compound  symmetry  method  V0 (MLIP-relaxed structure) [A^3/atom]  E_f (MLIP energies, MLIP-relaxed geometries) [eV per atom]  ΔE_MLIP vs. competing phases (all phases MLIP-relaxed) [meV per atom]  observed
Zn2Ru2O5  P21/m  the learned potential PET-MAD, at its own relaxed structure and not DFT's  11.31  -1.225  104  -
orthorhombic ZrF4  Cmmm  the learned potential PET-MAD, at its own relaxed structure and not DFT's  12.02  -3.900  154  ZrF4 (P42/m): volume = 12.04 Å³/atom (293 K, diffraction); ZrF4 (monoclinic, C2/c): formation enthalpy = -1911.3 kJ/mol (298 K)
orthorhombic ScSi2  Pmma  the learned potential PET-MAD, at its own relaxed structure and not DFT's  18.71  -0.479  104  ScSi2 (P6/mmm): volume = 15.02 Å³/atom (diffraction)
monoclinic LaCuZrN2  C2/m  the learned potential PET-MAD, at its own relaxed structure and not DFT's  14.29  -1.340  91  -
Sc6Ge  P-6  the learned potential PET-MAD, at its own relaxed structure and not DFT's  23.20  -0.275  83  -